Task: estimate the DFT-r2SCAN result for monoclinic GdTiO3Cl in C2/m.
Answer: computed band-gap energy 3.7 eV

Task: estimate the DFT-HSE06 result for Bi2WO6 in Aea2.
Answer: computed band-gap energy 3.5 eV

Q: What does DFT-HSE06 give for orthorhombic mercury(II) hydroxide fluoride in P212121?
A: The computed band-gap energy is 2.8 eV.

Q: What does DFT-r2SCAN give for rhombohedral CaZnO2 in R-3m?
A: The computed band-gap energy is 2.8 eV.

Task: estimate the mBEEF result for monoclinic Ca2VN3 in C2/c (at the lattice parameters of Ca2NbN3).
Answer: computed band-gap energy 0.9 eV

Task: estimate the DFT-HSE06 result for triclinic Ga3NPSb in P1.
Answer: computed band-gap energy 0.0 eV

Q: What does r2SCAN+rVV10 give for Cs2AuPS4 in Pbcm?
A: The computed band-gap energy is 2.3 eV.

Task: estimate the DFT-HSE06 result for Li3Ce2USe6 in C2/m.
Answer: computed band-gap energy 1.0 eV

Q: What does DFT-HSE06 give for rhombohedral PtCdSn in R-3m?
A: The computed band-gap energy is 0.0 eV.

Task: estimate the DFT-HSE06 result for CuBSe2 in I-42d (on the lattice of CuBS2).
Answer: computed band-gap energy 1.9 eV

Q: What does DFT-r2SCAN give for Ru3RhSn8 in P422?
A: The computed band-gap energy is 0.0 eV.

Task: estimate the DFT-HSE06 result for monoclinic SrCa5P3At3 in Cm (pressure: 3 GPa).
Answer: computed band-gap energy 2.3 eV

Task: estimate the DFT (LDA) result for Pt10PbGeP2 in I4/mmm.
Answer: computed band-gap energy 0.0 eV

Task: estimate the DFT-HSE06 result for orthorhombic Na2MnFeF7 in Imma.
Answer: computed band-gap energy 2.1 eV

Task: estimate the DFT-HSE06 result for cubic In4AsN3 in Pm-3m.
Answer: computed band-gap energy 0.0 eV

Q: What does DFT-HSE06 give for monoclinic CrIn15Sb8P8 in C2?
A: The computed band-gap energy is 0.2 eV.

Task: estimate the DFT-r2SCAN result for rhombohedral Mn3Pd5Sn2 in R-3m.
Answer: computed band-gap energy 0.0 eV

Q: What does DFT-HSE06 give for monoclinic GdCuS2 in P21/c?
A: The computed band-gap energy is 2.2 eV.

Task: estimate the LAK result for rhombohedral Na3Sn2ClF6 in R-3c (using the r²SCAN-relaxed structure).
Answer: computed band-gap energy 3.8 eV
In experiments on it, the band gap is 3.88 eV (UV-vis-NIR diffuse reflectance).

Q: What does DFT-r2SCAN give for triclinic Ca4Nb2O9 in P-1?
A: The computed band-gap energy is 3.0 eV.

Task: estimate the DFT-r2SCAN result for C5A3 (pentacalcium trialuminate).
Answer: computed band-gap energy 5.0 eV

Q: What does DFT-HSE06 give for the (010) surface of TiMo3 in P21/m (8.8 Å film)?
A: The computed band-gap energy is 0.0 eV.

Q: What does r2SCANh give for triclinic C16H22Se8 in P-1 (remark: doubtful)?
A: The computed band-gap energy is 0.9 eV.

Q: What does DFT-HSE06 give for YPTeS3 in P-1?
A: The computed band-gap energy is 1.6 eV.